lanthanum yttrium indium oxide La₂YInO₆ [P2₁/c] | DFT-r2SCAN | heat capacity C_v at 50 K: 43 J/(mol K) | heat capacity C_v at 100 K: 103 J/(mol K) | heat capacity C_v at 200 K: 177 J/(mol K) | heat capacity C_v at 298 K: 209 J/(mol K) | heat capacity C_v at 600 K: 238 J/(mol K) | heat capacity C_v at 1000 K: 245 J/(mol K)
Ag₃Sn in which zinc replaces 1 of 6 tin atoms | DFT-r2SCAN | ΔV/V on formation from the elements: -4.54 % | formation energy relative to the pure elements: -0.00803 eV/atom | E_hull (compound itself excluded from the hull): 0.0057 eV/atom
Zr6CoSn2 [P-62m] | DFT-r2SCAN | ΔE_hull: 0.0 meV per atom | cohesive energy: 5.49 eV per atom | total DOS at the Fermi energy: 0.91 per eV per atom | bare Sommerfeld coefficient: 19.26 mJ/(mol K²) | mass density: 7.27 g/cc | formation energy per atom including spin-orbit coupling: -0.448 eV per atom
indium copper cobalt antimonide In₃Cu₂Co₂Sb₃ [P3m1] | PBEsol+DMFT | Sommerfeld coefficient γ: 15.33 mJ/(mol K²)
La-Y-Sc-In compound LaYSc₂In₄ [R3̄m] | DFT-r2SCAN | ΔE_hull: 77 meV per atom | cohesive energy: 3.74 eV per atom | total DOS at the Fermi energy: 0.60 per eV per atom | bare Sommerfeld coefficient: 11.28 mJ/(mol K²) | mass density: 6.29 g/cc
ZrPt3Si2 [C2/m] | DFT-r2SCAN | ΔE_hull: 70 meV per atom | cohesive energy: 6.28 eV per atom | total DOS at the Fermi energy: 0.27 per eV per atom | bare Sommerfeld coefficient: 3.84 mJ/(mol K²) | mass density: 12.63 g/cc | formation energy per atom including spin-orbit coupling: -0.910 eV per atom
YCuSn [P63/mmc] | DFT-r2SCAN | ΔE_hull: 50 meV per atom | cohesive energy: 4.39 eV per atom | total DOS at the Fermi energy: 0.28 per eV per atom | bare Sommerfeld coefficient: 1.98 mJ/(mol K²) | mass density: 6.86 g/cc | formation energy per atom including spin-orbit coupling: -0.633 eV per atom
platinum sulfide PtS₂ [R3̄m] | r2SCAN+rVV10 | heat capacity C_v at 50 K: 11.7 J/(mol K) | heat capacity C_v at 100 K: 30.3 J/(mol K) | heat capacity C_v at 200 K: 56.1 J/(mol K) | heat capacity C_v at 298 K: 65.1 J/(mol K) | heat capacity C_v at 600 K: 72.3 J/(mol K) | heat capacity C_v at 1000 K: 73.8 J/(mol K) [experiment: PtS2 (P-3m1): heat capacity 65.91 J/(mol K) (298.15 K, evaluated compilation)]
Ti-Ta-Fe-Ru compound TiTaFeRu [F4̄3m] | DFT-r2SCAN | ΔE_hull: 82 meV per atom | cohesive energy: 6.28 eV per atom | total DOS at the Fermi energy: 0.44 per eV per atom | bare Sommerfeld coefficient: 4.20 mJ/(mol K²) | mass density: 10.99 g/cc | formation energy per atom including spin-orbit coupling: -0.388 eV per atom
nickel indium nitride Ni₆In₂N [Fm3̄m] | DFT-PBEsol | lowest zone-center optical phonon frequency (negative if imaginary): 95.59 cm⁻¹ | α_V/3 (300 K): 11.20 10⁻⁶/K | mode-averaged Grüneisen parameter at T = 300 K: 1.873 | constant-pressure heat capacity at 300 K: 209.70 J/(mol K) | entropy (298.15 K): 261.81 J/(mol K)
Mo-Ni compound MoNi₂ [Cmcm], (001) facet, 4.2 Å film | PBEsol+DMFT | Sommerfeld coefficient γ: 8.982 mJ/(mol K²)
Pt2CdGa [P4/mmm] | DFT-PBEsol | lowest zone-center optical phonon frequency (negative if imaginary): 60.42 cm⁻¹ | α_V/3 (300 K): 12.85 10⁻⁶/K | mode-averaged Grüneisen parameter at T = 300 K: 2.671 | constant-pressure heat capacity at 300 K: 100.36 J/(mol K) | entropy (298.15 K): 164.92 J/(mol K)
Sc-Co-Zn compound Sc₂CoZn₃ [R3̄m] | DFT-r2SCAN | ΔE_hull: 37 meV per atom | cohesive energy: 3.20 eV per atom | total DOS at the Fermi energy: 0.53 per eV per atom | bare Sommerfeld coefficient: 7.44 mJ/(mol K²) | mass density: 6.06 g/cc
Zr-Ni-Ga compound Zr₆NiGa₂ [P6̄2m], at 4 GPa | PBEsol+DMFT | Sommerfeld coefficient γ: 23.706 mJ/(mol K²)
Cr2Pu3N6 [I4/mmm] | DFT-r2SCAN | ΔE_hull: 0.0 meV per atom | cohesive energy: 5.37 eV per atom | total DOS at the Fermi energy: 0.47 per eV per atom | bare Sommerfeld coefficient: 12.1 mJ/(mol K²) | mass density: 11.38 g/cc | formation energy per atom including spin-orbit coupling: -1.252 eV per atom
yttrium cobalt silicide Y₂CoSi₃ [Fmmm] | DFT-r2SCAN | ΔE_hull: 27 meV per atom | cohesive energy: 5.27 eV per atom | total DOS at the Fermi energy: 0.35 per eV per atom | bare Sommerfeld coefficient: 4.92 mJ/(mol K²) | mass density: 4.82 g/cc
niobium gallium oxide NbGaO₂ [R3̄m] | PBEsol+DMFT | Sommerfeld coefficient γ: 2.960 mJ/(mol K²)
Y3Rh2ZnIn3 [P-62m] | PBEsol+DMFT | Sommerfeld coefficient γ: 11.790 mJ/(mol K²)
SnGe₅Te₇ [Cmc2₁] | r2SCAN+rVV10 | ΔE_hull: 53 meV per atom | cohesive energy: 3.23 eV per atom | total DOS at the Fermi energy: 0.53 per eV per atom | bare Sommerfeld coefficient: 16.1 mJ/(mol K²) | mass density: 6.30 g/cc | formation energy per atom including spin-orbit coupling: -0.049 eV per atom
BaCdAsF [P4/nmm] | DFT-r2SCAN | heat capacity C_v at 50 K: 40.0 J/(mol K) | heat capacity C_v at 100 K: 72.0 J/(mol K) | heat capacity C_v at 200 K: 90.8 J/(mol K) | heat capacity C_v at 298 K: 95.6 J/(mol K) | heat capacity C_v at 600 K: 98.8 J/(mol K) | heat capacity C_v at 1000 K: 99.2 J/(mol K)
copper scandium oxide Cu₁₄Sc₁₄O₃₇ [P1] | DFT-r2SCAN | ΔE_hull: 79 meV per atom | cohesive energy: 5.65 eV per atom | total DOS at the Fermi energy: 0.10 per eV per atom | bare Sommerfeld coefficient: 15.0 mJ/(mol K²) | mass density: 4.69 g/cc
copper aluminum sulfide CuAlS₂ [P4̄m2] | PET-OMAD-S (machine-learned potential) | lowest zone-center optical phonon frequency (negative if imaginary): 98.47 cm⁻¹ | α_V/3 (300 K): 5.761 10⁻⁶/K | mode-averaged Grüneisen parameter at T = 300 K: 0.763 | constant-pressure heat capacity at 300 K: 87.20 J/(mol K) | entropy (298.15 K): 108.20 J/(mol K)
Ti-Cu-Al compound TiCuAl₆ [P4/mmm] | PBEsol+DMFT | Sommerfeld coefficient γ: 11.192 mJ/(mol K²)
Zr-Co-Pt compound Zr₂Co₃Pt₃ [Pmmm] | DFT-r2SCAN | ΔE_hull: 99 meV per atom | cohesive energy: 5.97 eV per atom | total DOS at the Fermi energy: 0.30 per eV per atom | bare Sommerfeld coefficient: 5.60 mJ/(mol K²) | mass density: 13.33 g/cc | formation energy per atom including spin-orbit coupling: -0.630 eV per atom
ordered Ta₀.₅Nb₀.₅W [Pmmm] | PBEsol+DMFT | Sommerfeld coefficient γ: 3.496 mJ/(mol K²)
niobium aluminum nitride Nb₃Al₂N [P4₁32] | DFT-r2SCAN | S_vib(50 K): 4.8 J/(mol K) | S_vib(100 K): 28.8 J/(mol K) | S_vib(200 K): 86.4 J/(mol K) | S_vib(298 K): 133.2 J/(mol K) | S_vib(600 K): 228.0 J/(mol K) | S_vib(1000 K): 302.4 J/(mol K)
mercury cobalt fluoride HgCoF₂ [R3̄m] | r2SCAN+U+rVV10 | ΔE_hull: 144 meV per atom | total DOS at the Fermi energy: 0.11 per eV per atom | bare Sommerfeld coefficient: 1.04 mJ/(mol K²) | mass density: 7.08 g/cc | formation energy per atom including spin-orbit coupling: -1.601 eV per atom
iron niobium telluride FeNb₄Te₄ [Pbam] | r2SCAN+rVV10 | ΔE_hull: 0.0 meV per atom | cohesive energy: 5.13 eV per atom | total DOS at the Fermi energy: 0.44 per eV per atom | bare Sommerfeld coefficient: 9.45 mJ/(mol K²) | mass density: 6.65 g/cc | formation energy per atom including spin-orbit coupling: -0.459 eV per atom
strontium lanthanum tantalum nitride Sr₂LaTaN₄ [Pmn2₁] | DFT-r2SCAN | S_vib(50 K): 22.4 J/(mol K) | S_vib(100 K): 66.4 J/(mol K) | S_vib(200 K): 144.0 J/(mol K) | S_vib(298 K): 204.0 J/(mol K) | S_vib(600 K): 328.0 J/(mol K) | S_vib(1000 K): 425.6 J/(mol K)
Ti-Pd-Zn compound TiPd₂Zn [I4/mmm] | DFT-r2SCAN | ΔE_hull: 0.0 meV per atom | cohesive energy: 4.22 eV per atom | total DOS at the Fermi energy: 0.32 per eV per atom | bare Sommerfeld coefficient: 3.00 mJ/(mol K²) | mass density: 9.32 g/cc
Ba-Mg-Au compound Ba₇Mg₂Au₂ [Cmmm] | DFT-r2SCAN | ΔE_hull: 76 meV per atom | cohesive energy: 2.50 eV per atom | total DOS at the Fermi energy: 0.94 per eV per atom | bare Sommerfeld coefficient: 24.4 mJ/(mol K²) | mass density: 4.51 g/cc | formation energy per atom including spin-orbit coupling: -0.271 eV per atom
laurionite-type Sr(OH)I | DFT-r2SCAN | S_vib(50 K): 24.4 J/(mol K) | S_vib(100 K): 54.0 J/(mol K) | S_vib(200 K): 96.4 J/(mol K) | S_vib(298 K): 126.4 J/(mol K) | S_vib(600 K): 185.6 J/(mol K) | S_vib(1000 K): 231.2 J/(mol K)